DFT results

Measurements on Cs2SiP2 (Ibam) find a volume of 32.66 Å³/atom (diffraction). At the r2SCANh level, orthorhombic Cs2SiP2 (Ibam) shows a volume of 33.3 Å³/atom.

At the SOGGA11 level, Pd2Co3In3 (P-62m) shows a volume of 17.4 Å³/atom.

According to DFT (r2SCAN), orthorhombic intermetallic LiNi5Sn3 (Cmcm) has a volume of 13.8 Å³/atom.

At the DFT (r2SCAN) level, tetragonal zinc beryllium sulfide Zn4BeS5 (I-4m2) shows a volume of 18.5 Å³/atom.

As measured, K2PbO3 (P63/mcm) has a volume of 15.87 Å³/atom (diffraction). At the DFT (r2SCAN) level, hexagonal potassium plumbate (P6_3/mcm) shows a volume of 16.2 Å³/atom.

At the r2SCAN+rVV10 level, orthorhombic lanthanum bismuth telluride La3Bi2Te (Immm) shows a volume of 35.5 Å³/atom.

According to AM05, tetragonal intermetallic TiTaW2Mo4 (P4/mmm) has a volume of 15.5 Å³/atom.

Experiment gives Ba2Fe6O11 (Pnnm) a volume of 13.97 Å³/atom (diffraction). According to r2SCAN+U, trigonal barium iron oxide Ba2Fe6O11 (P321) has a volume of 15.5 Å³/atom.

In experiments on C4H6ClLiO6 (P-1), the volume is 10.29 Å³/atom (110 K, diffraction). At the r2SCAN+rVV10 level, triclinic C4H6ClLiO6 (P-1) shows a volume of 9.8 Å³/atom.

At the DFT (r2SCAN) level, orthorhombic intermetallic La2Pd4Zn5 (Fmmm) shows a volume of 18.9 Å³/atom.

According to DFT (r2SCAN), Sr2IrGe (Amm2) has a volume of 28.1 Å³/atom.

According to HSE06+D3, trigonal lanthanum thallium iodide LaTlI (P-3m1) has a volume of 37.4 Å³/atom.

Experimentally, Pb3O4 (P42/mbc) has a volume of 18.20 Å³/atom (293 K, diffraction). At the DFT-PBEsol level, red lead (Pb3O4) shows a volume of 18.4 Å³/atom.

According to PET-OMAD-S (machine-learned potential), NiBi2 (C2/m) has a volume of 23.1 Å³/atom.

At the HSE12s level, orthorhombic intermetallic Ti2Cu3Ru (Cmmm) shows a volume of 13.6 Å³/atom.

At the DFT (r2SCAN) level, Na2LaAtO6 (R-3) shows a volume of 14.7 Å³/atom.

At the DFT (r2SCAN) level, orthorhombic MgZn3Se2Te2 (Cmm2) shows a volume of 26.6 Å³/atom.

At the DFT (r2SCAN) level, cubic rubidium potassium sodium arsenide RbKNaAs (F-43m) shows a volume of 29.9 Å³/atom.

According to PET-OMat-S (machine-learned potential), trigonal intermetallic Nb4Ta3Mo2 (P-3m1) (at 2 GPa) has a volume of 17.5 Å³/atom.

At the DFT (r2SCAN) level, orthorhombic intermetallic AgAu (Pbcm) (2 + 2 superlattice) shows a volume of 17.5 Å³/atom.

At the SevenNet-0 (machine-learned potential) level, TiNb2N3 (P-6m2) shows a volume of 10.8 Å³/atom.

According to DFT (r2SCAN), cubic ruthenium copper hydride RuCu7H6 (Fm-3m) has a volume of 8.0 Å³/atom.

According to DFT (r2SCAN), orthorhombic strontium lanthanum palladium germanide SrLaPd2Ge4 (Amm2) has a volume of 21.4 Å³/atom.

As measured, Zr3N4 (I-43d) has a volume of 10.94 Å³/atom (diffraction). At the hybrid DFT (HSE06) level, cubic zirconium(IV) nitride (Fd-3m) shows a volume of 13.5 Å³/atom.